* Co3Si (Pm-3m): AM05 (remark: without LO-TO splitting) top zone-centre optical mode 358 cm⁻¹
* Ta4Mo (R-3m), +2.25% uniaxial strain along [11-20], other dimensions held: EAM (force field) (remark: without LO-TO splitting) top zone-centre optical mode 183 cm⁻¹
* PtBaSO6 (P312): r2SCAN meta-GGA (remark: without LO-TO splitting) top zone-centre optical mode 745 cm⁻¹
* zinc-blende ZnS, -2% uniaxial deformation along [001]: PBEsol+U+D3(BJ)-ATM (remark: without LO-TO splitting) top zone-centre optical mode 298 cm⁻¹ [experimental value: unstrained ZnS (F-43m): highest zone-centre phonon 277 cm⁻¹ (Raman scattering at room temperature)]
* Ba2CN2BrI (Cm), at 3 GPa: SOGGA (remark: without LO-TO splitting) top zone-centre optical mode 2040 cm⁻¹
* Mn2O4B (P2_1/c): r²SCAN+U (remark: without LO-TO splitting) top zone-centre optical mode 1362 cm⁻¹
* GaInAsSb (R3m): DFT (PBEsol) (remark: without LO-TO splitting) top zone-centre optical mode 243 cm⁻¹
* RuRhBaO6 (P312): r2SCAN meta-GGA (remark: without LO-TO splitting) top zone-centre optical mode 657 cm⁻¹
* CrAlMgS4 (Imma): r2SCAN meta-GGA (remark: without LO-TO splitting) top zone-centre optical mode 407 cm⁻¹
* FeCo3Sc2 (P6_3/mmc): r2SCAN meta-GGA (remark: doubtful; without LO-TO splitting) top zone-centre optical mode 302 cm⁻¹
* KAs4O6I (P6/mmm): r²SCAN+rVV10 (remark: without LO-TO splitting) top zone-centre optical mode 792 cm⁻¹
* scheelite-type VLuO4 (I4_1/a), +1% (110) biaxial strain: DFT (PBEsol) (remark: without LO-TO splitting) top zone-centre optical mode 827 cm⁻¹ [experimental value: unstrained VLuO4 (I41/a): highest zone-centre phonon 830 cm⁻¹ (Raman)]
* RhZnY2O6 (P2_1/c): PBEsol+U (remark: without LO-TO splitting) top zone-centre optical mode 631 cm⁻¹
* B7NP6 (I-4m2), -1.2% uniaxial deformation along [001]: r2SCAN meta-GGA (remark: without LO-TO splitting) top zone-centre optical mode 885 cm⁻¹
* Bi2CdSr2 (Cmc2_1), lattice fixed to that of Sr2MgBi2: DFT (PBEsol) (remark: without LO-TO splitting) top zone-centre optical mode 142 cm⁻¹
* Sb3O4F (P21/c): r2SCAN meta-GGA (remark: without LO-TO splitting) top zone-centre optical mode 745 cm⁻¹
* Cs2Rb3InBr6 (C2/m): r²SCAN+rVV10 (remark: has imaginary modes; without LO-TO splitting) top zone-centre optical mode 103 cm⁻¹
* SnMg2O4 (Pbam): r2SCAN meta-GGA (remark: without LO-TO splitting) top zone-centre optical mode 704 cm⁻¹
* Y4Al2O9 (P21/c): r²SCAN0 (remark: without LO-TO splitting) top zone-centre optical mode 927 cm⁻¹
* LaKP4O12 (P2_1): r2SCAN meta-GGA (remark: without LO-TO splitting) top zone-centre optical mode 1321 cm⁻¹
* Al3GaN3As (Cm), pressurized to 4 GPa: SevenNet-0 (machine-learned potential) (remark: without LO-TO splitting) top zone-centre optical mode 611 cm⁻¹
* CaLi2Na2P2 (R-3m), lattice fixed to that of Na2Li2SrP2: HSE06 hybrid DFT (remark: without LO-TO splitting) top zone-centre optical mode 386 cm⁻¹
* Al5PtCo (Cm): MACE-MPA-0 (machine-learned potential) (remark: without LO-TO splitting) top zone-centre optical mode 360 cm⁻¹
* Pt5Au (P4/mmm): HSE12 (remark: without LO-TO splitting) top zone-centre optical mode 197 cm⁻¹
* UIrGa5 (P4/mmm), +0.5% uniaxial strain along [100]: r2SCAN meta-GGA (remark: without LO-TO splitting) top zone-centre optical mode 245 cm⁻¹
* Cd3Sn2SeTe4 (R-3m): rVV10 (remark: without LO-TO splitting) top zone-centre optical mode 132 cm⁻¹
* Mg4ZnAl (I422): HSE06 hybrid DFT (remark: without LO-TO splitting) top zone-centre optical mode 308 cm⁻¹
* Sn3Ge2C (I-4m2): HSE06 hybrid DFT (remark: without LO-TO splitting) top zone-centre optical mode 466 cm⁻¹
* Ag2CdZn3Ga2S8 (P1): r2SCAN meta-GGA (remark: without LO-TO splitting) top zone-centre optical mode 362 cm⁻¹
* PtLaSi (I4_1md): r2SCAN meta-GGA (remark: without LO-TO splitting) top zone-centre optical mode 321 cm⁻¹
* TlZnCsF4 (I4mm), +3% uniaxial deformation along [001]: DFT-LDA (remark: without LO-TO splitting) top zone-centre optical mode 398 cm⁻¹
* C14H10N2 (P2_1/c), pressurized to 1 GPa: rVV10 (remark: doubtful: the cell may not be fully relaxed; without LO-TO splitting) top zone-centre optical mode 3454 cm⁻¹